Simulation summary

TM run on ScTe (P63/mmc) finished: theoretical band gap = 0.00 eV
HSE06 run on HgSn2Bi2 (P4/mbm) finished: theoretical band gap = 0.00 eV
HSE12 run on Mo2Co3Ni (P-6m2) finished: theoretical band gap = 0.00 eV
HSE06 run on tungsten dioxide (I4/m), ISPIN = 1 finished: theoretical band gap = 1.45 eV
HSE06 run on WPtRhCo (Ama2), 1/1 superlattice finished: theoretical band gap = 0.00 eV
r2SCAN run on Mg2Ru2SnGe (P4mm) finished: theoretical band gap = 0.00 eV
AM05 run on Li2PtSn (F-43m) finished: theoretical band gap = 0.00 eV
GW (G0W0 from r2SCAN) run on 15R-zinc sulfide finished: theoretical band gap = 3.58 eV [experimental value: ZnS (phase not stated): band gap 3.6 eV (300 K)]
HSE06 run on LuCoH3 (100) (Cmcm), 5.3 Å thick finished: theoretical band gap = 0.00 eV
HSE06 run on Rb3RuO3 (Cmcm) finished: theoretical band gap = 2.45 eV
r2SCAN run on hcp cobalt (P63/mmc) finished: theoretical band gap = 0.00 eV [experimental value: band gap 0 eV (a metal, no gap)]
HSE06 run on CoInF5 (C2/c) finished: theoretical band gap = 3.78 eV
BEEF-vdW run on MgZn6Se5Te2 (R3m), under biaxial strain of +1.6% in the (0001) plane, other dimensions fixed finished: theoretical band gap = 0.37 eV
HSE06 run on Y3MoO7 (C2221) finished: theoretical band gap = 1.33 eV
DD-RSH-CAM with spin-orbit coupling run on KBa4Bi3O (I4/mcm) finished: theoretical band gap = 1.29 eV
r2SCAN+rVV10 run on MgZnO2 (Pmc21) finished: theoretical band gap = 2.62 eV [experimental value: Mg0.5Zn0.5O (alloy): band gap 4.5 eV (film)]
HSE06 run on Rb3Sc2PuS6 (C2/m) finished: theoretical band gap = 2.16 eV
HSE06 run on AlGeO3 (P-3) finished: theoretical band gap = 4.56 eV
r2SCAN run on Pt2PdNi6 (100) (P42/mnm), 3.8 Å thick finished: theoretical band gap = 0.00 eV
G0W0 with spin-orbit coupling run on barium trimolybdate (P21/c) finished: theoretical band gap = 4.22 eV
HSE06 run on K3Tl(SeO4)2 (P-3m1) finished: theoretical band gap = 4.80 eV
DD-PBE0 run on Sr3VN3 (Cmcm) finished: theoretical band gap = 1.61 eV
r2SCAN0 run on SrPb5Se6 (C2/m) finished: theoretical band gap = 2.20 eV
PBEsol+DMFT run on WIrCo2 (Cmcm), ε_biax = -0.8% in the (010) plane finished: theoretical band gap = 0.00 eV
HSE06 run on YbCoB5O10 (P21/c) finished: theoretical band gap = 3.46 eV
optB88-vdW run on Sc6PtSe2 (10-10) (P-62m), 6.5 Å thick finished: theoretical band gap = 0.00 eV
TM run on Zr4Nb4SiGe3 (I4mm) finished: theoretical band gap = 0.00 eV
DD-r2SCANH run on Na3LaAc2Te6 (C2/m) finished: theoretical band gap = 2.74 eV
r2SCAN+rVV10+SOC run on YLuZnIn (I4/mmm) finished: theoretical band gap = 0.00 eV
HSE06 run on güggenite (MgCu2O3) finished: theoretical band gap = 0.00 eV [experimental value: band gap 1.0 eV]
HSE06 run on K3OAt (Pm-3m) finished: theoretical band gap = 1.92 eV
r2SCAN+U run on Rb2NiPd3F12 (C2) finished: theoretical band gap = 0.87 eV